Calculated properties

crystal; symmetry; system; theory; remark; result; measured
RaMn(SO4)2; C2/m; -; r2SCAN+U shifted to the HSE06 gap; -; "RI (long-wavelength limit) 1.62; optical dielectric constant 2.63; real refractive index (589 nm) 1.63; Δn(λ → ∞) 0.027; optical anisotropy Δn (589 nm) 0.028; Abbe no. 72"; -
monoclinic zinc dichromate (ZnCr2O7); P2_1, no. 4; -; r2SCAN; -; "per-atom electron population of the occupied Zn(3d) states 9.9; barycentre of the filled part of the Zn 3d band referenced to the valence band edge Ev -4.15 eV; per-atom electron population of the occupied Cr(3d) states 3.9; barycentre of the filled part of the Cr 3d band referenced to the valence band edge Ev -3.54 eV; per-atom electron population of the occupied O(2p) states 4.7; barycentre of the filled part of the O 2p band referenced to the valence band edge Ev -2.14 eV"; -
Hf2CuSi4; Cmcm; -; r2SCAN; -; "Fermi-level DOS projected onto Hf 5d orbitals (per eV per Hf atom) 0.43; Fermi-level DOS projected onto Cu 3d orbitals (per eV per Cu atom) 0.094; Fermi-level DOS projected onto Si 3p orbitals (per eV per Si atom) 0.16"; -
Ca5Ga2Sb6; Pbam; Te on Sb's site, site 4h at 0.16 0.09 0.5; HSE06; -; "(0/+1) charge transition level above the VBM 0.36 eV; (0/+1) charge transition level below the CBM 0.01 eV"; -
tetragonal MgZrSb; P4/nmm, no. 129; -; r2SCAN; -; "mean atoms-in-molecules (AIM) basin volume for Mg 7.2 Å³; mean atoms-in-molecules (AIM) basin volume for Zr 20.2 Å³; mean atoms-in-molecules (AIM) basin volume for Sb 42.0 Å³"; -
chalcopyrite copper gallium sulfide; I-42d, no. 122; -; PBEsol; -; min. optical phonon freq. at Γ (imag. as negative) 81.36 cm-1; -
tetragonal Hf2FeNiBi2; I-42d, no. 122; T/K = 600; r2SCAN; -; "phonon frequency at which cumulative κ_lat reaches 50% of the total 67 cm-1; phonon frequency at which cumulative κ_lat reaches 90% of the total 122 cm-1"; -
SrI2; Pnma; at 300 K; r2SCAN+rVV10; -; "κL along a 0.86 W/(m·K); lattice thermal conductivity along [010] 1.0 W/(m·K); κph ∥ c 1.1 W/(m·K)"; -
orthorhombic LiEuO2; Pnma, no. 62; -; r2SCAN; -; "K/μ 2.29; longitudinal wave velocity 5.36 km s⁻¹; speed of sound (transverse waves) 2.82 km s⁻¹; Debye-averaged speed of sound 3.15 km s⁻¹; Debye temperature θD 397 K; minimum phonon thermal conductivity 1.1 W/(m·K)"; -
D019 Fe3Sn; P63/mmc; j: 0.55, double counting: fixed, bands: r2scan, kelvin: 600; r2SCAN+DMFT at 600 K with J = 0.55 eV and a fixed double counting, paramagnetic, with an assumed rate for phonons; -; DMFT resistivity in the paramagnetic state at 600 K 92 uOhm cm; -
monoclinic ordered Sr0.5Ca0.5N; C2/m, no. 12; -; r2SCAN shifted to the HSE06 gap; -; "RI (long-wavelength limit) 2.48; optical dielectric constant 6.16; real refractive index (589 nm) 1.97; Δn(λ → ∞) 0.245; optical anisotropy Δn (589 nm) 1.146; energy at which direct absorption first reaches 1 per micrometre 1.36 eV"; -
rhombohedral PbFe(BO3)2; R-3, no. 148; -; r2SCAN+U; -; "per-atom electron population of the occupied Pb(6s) states 1.5; mean energy of the filled lead 6s states measured from the Fermi level -6.21 eV; per-atom electron population of the occupied Pb(6p) states 0.9; mean energy of the filled lead 6p states measured from the Fermi level -4.58 eV; per-atom electron population of the occupied Fe(3d) states 5.6; mean energy of the filled iron 3d states measured from the Fermi level -6.56 eV"; -
hexagonal cadmium sulfide (CdS); P6_3mc, no. 186; S_Cd defect, 2b site (1/3, 2/3, 0.17); DD-RSH-CAM; -; "(−2/−1) charge transition level above the VBM 2.47 eV; (−2/−1) charge transition level below the CBM 0.28 eV"; -
a-HfSrOxNy (Hf:Sr = 90:10, O:N = 83:17); -; -; r2SCAN with HSE06's shift; a learned potential made the glass; "calculated Tauc band gap 4.154 eV; optical constant n at 633 nm 2.168"; -
orthorhombic CaSrGaSi; Amm2, no. 38; -; PBEsol; doubtful; average Fermi velocity 3.612 10⁵ m/s; -
orthorhombic copper(II) fluoride (CuF2); Pbca, no. 61; -; r2SCAN; -; mean atomic volume 11.0 A^3/atom; CuF2 (P21/c): volume 11.45 Å³/atom (diffraction)
monoclinic ordered LiInTe0.5Se1.5; C2, no. 5; -; r2SCAN+rVV10; -; "electron density-of-states effective mass 0.25 m₀; Nc at room temperature 3e+18 per cm³; gap to the next-higher conduction band 1.09 eV; mh* 0.71 m₀; hole DOS effective mass 1.1 m₀; effective density of states in the valence band at room temperature 2.8e+19 per cm³"; -
V2CrNi9; P4/mmm; -; r2SCAN; -; DOS(EF) 0.49 per eV per atom; -
orthorhombic Sc3CS2; Immm, no. 71; -; r2SCAN; -; "elastic stiffness C44 79.1 GPa; elastic stiffness C55 98.1 GPa; elastic stiffness C66 79.7 GPa"; -
tetragonal PbPt2S3; P4_12_12, no. 92; temperature: 300, mass of: Pb, mass: 137.3; Boltzmann equation in r2SCAN, with Pb's mass set to 137.3; -; "relative coherence contribution to the lattice thermal conductivity at room temperature (BTE, r2SCAN, one element's mass changed) 5.53 %; Γ_4ph/Γ_total of heat-carrying phonons at room temperature (r2SCAN, BTE, mass of one element changed) 9.8 %; phonon MFP at 50% κL accumulation at room temperature from the r2SCAN BTE with the atomic mass of one element modified 17.5 nm; lattice thermal conductivity along the a axis at room temperature from the Boltzmann transport equation in r2SCAN with the atomic mass of one element changed 3.07 W/(m·K); κL along b at room temperature (r2SCAN, phonon BTE, modified mass for one element) 3.07 W/(m·K); c-axis lattice thermal conductivity at room temperature from the Boltzmann transport equation in r2SCAN with the atomic mass of one element altered 1.88 W/(m·K)"; -
film of C49 ZrSi2(021) on cubic AlAs(110); -; -; r2SCAN+rVV10 with HSE06 band edges; this method failed a lab check: a barrier's change between two metals on one substrate; "Schottky barrier height for electrons 0.65 eV; Schottky barrier height for holes 1.33 eV"; -
trigonal KNaCrO4; P3m1, no. 156; -; r2SCAN; -; r2SCAN Eg w/o SOC 3.29 eV; -
monoclinic CaTlSbBr2Cl4; C2, no. 5; -; LDA; -; hole effective mass mh* harmonically averaged over directions 1.546 m₀; -
CaNbIr; P4/nmm; -; r2SCAN; -; average interband contribution to Im(ε) in the 800–2500 nm range 15; -